Calculated properties

| Formula | Symmetry | measured | Theory | Electronic specific heat coefficient γ [mJ/(mol K²)] |
|---|---|---|---|---|
| delta′-NbN | P63/mmc | NbN (phase not stated): Sommerfeld coefficient 2.6 mJ/(mol K²) (low-temperature specific heat) | PBEsol with the coupling to phonons | 1.11 |
| LaRh3B2 | P6/mmm | Sommerfeld coefficient 11.82 mJ/(mol K²) (from the heat capacity, on a polycrystal) | PBEsol with the coupling to phonons | 12.40 |
| BaSn5 | P6/mmm | Sommerfeld coefficient 10.8 mJ/(mol K²) (roughly, down to 0.4 K, by relaxation calorimetry, on a single crystal) | PBEsol with the coupling to phonons | 11.26 |
| NaCl-type LaBi | - | Sommerfeld coefficient 0.95 mJ/(mol K²) (NaCl type) | PBEsol with the coupling to phonons | 0.70 |